First-principles data

Q: What does MACE-MPA-0 (machine-learned potential) give for HfZr3Ge2N2 [P3m1]?
A: The lowest optical phonon at the zone centre (negative if imaginary) is 67.13 cm⁻¹.

Task: estimate the r2SCAN meta-GGA result for Rb4CuHg3F12 [No. 139].
Answer: hole mass (along c) 2.1 m_e

Task: estimate the r2SCAN meta-GGA result for CaGa2P2 [No. 194].
Answer: elastic constant (C11) 151 GPa, elastic constant (C12) 36.5 GPa, elastic constant (C13) 33.2 GPa, elastic constant (C33) 137 GPa and elastic constant (C44) 50.1 GPa

Task: estimate the r2SCAN meta-GGA result for Tl3MnSc3S8 [No. 166].
Answer: electrons per atom (filled shells, Tl 6s) 1.8, band centre from the Fermi level (filled shells, Tl 6s) -4.80 eV, electrons per atom (filled shells, Tl 6p) 0.9, electrons per atom (filled shells, Mn 3d) 5.2, band centre from the Fermi level (filled shells, Mn 3d) -3.86 eV and electrons per atom (filled shells, Sc 3d) 1.6

Task: estimate the vdW-DF3-opt1 result for YZnIn [No. 187] (remark: doubtful: it includes the strain energy of another functional's geometry).
Answer: energy relative to the C2/m structure -1.48 meV/atom

Q: What does r2SCAN meta-GGA give for Ti4C2PS [No. 187]?
A: The unscreened plasma energy of free electrons is 3.52 eV, the least unscreened plasma energy over polarisations is 2.73 eV, the lowest plasmon is 9.79 eV, the sunlight absorbed by an opaque piece is 49 %, the daylight through a 10 nm film is 28 % and the width of hyperbolic range is 0.00 eV.

In the lab, SrGa2S4 (orthorhombic layered, Fddd) shows a band gap of 3.93 eV (powder, UV-vis-NIR diffuse reflectance).
Task: estimate the HSE06 hybrid DFT result for strontium gallium sulfide [No. 97].
Answer: calculated band gap 3.9 eV

Q: What does r2SCAN+rVV10 shifted to the HSE06 gap give for PdCr(NH3)4O4 [No. 141]?
A: The refractive index at long wavelengths is 1.81, the electronic permittivity is 3.28, the refractive index at 589 nm is 1.86, the birefringence at long wavelengths is 0.061, the birefringence at 589 nm is 0.068 and the Abbe number is 24.